First-principles data

PET-OMat-S (machine-learned potential) gives a Co2CaAs2(100) slab (I4/mmm, no. 139) (8.0 Å thick film) a surface energy of 0.9 J m⁻².
hybrid DFT (HSE06) gives CeMgN2 (R-3m) a calculated electronic band gap of 2.5 eV.
DFT (r2SCAN) gives BiNi2Lu (Fm-3m, no. 225) a density ρ of 12.26 g cm⁻³, a cohesive energy (E_coh) of 4.22 eV per atom and a Fermi-level density of states of 0.43 per eV per atom.
r2SCAN+U predicts that VLiO2 (C2/m, no. 12) has a density ρ of 4.17 g cm⁻³. In the lab, VLiO2 (R-3m) shows a density of 4.4 g/cm³.
r2SCAN gives BAs, doped with 10^16.7 cm⁻³ Si, grown at 825 °C with anion share 0 and 10^0 bar of hydrogen, annealed at 600 °C a base-10 logarithm of the hole concentration per cm³ of 16.67 and a solute supersaturation Δμ of -0.705 eV.
DFT (r2SCAN) predicts that GaNi3Sc2Si4 (Ibam, no. 72) has a density ρ of 5.26 g cm⁻³, a cohesive energy (E_coh) of 5.06 eV per atom and a Fermi-level density of states of 0.213 per eV per atom.
r2SCAN+rVV10 gives KBaInI4 (I212121) a magnetization M of 0.0 μB/atom.
DFT (r2SCAN) gives BiPbAu (P4/nmm, no. 129) a r2SCAN resistivity of a square wire of width 8 nm at 300 K of 39.5 uOhm cm.
DFT (PBEsol) predicts that antifluorite Li2Te (Fm-3m) (+1.2% uniaxial strain along [111]) (remark: without LO-TO splitting) has a highest-frequency Γ mode without LO–TO splitting of 305 cm-1.
DFT (r2SCAN) gives strontiofluorite (strontium fluoride) a high-frequency dielectric constant ε∞ (r2SCAN) of 2.16. As measured, SrF2 (Fm-3m) has an electronic permittivity of 2.07 (on a single crystal).
DFT (r2SCAN) predicts that Ti7Nb9 (P-43m) has an E_form of 0.0 eV per atom.
r2SCAN+rVV10 predicts that 1T-Lu2CCl2 has a CBM effective mass of 0.46 m₀.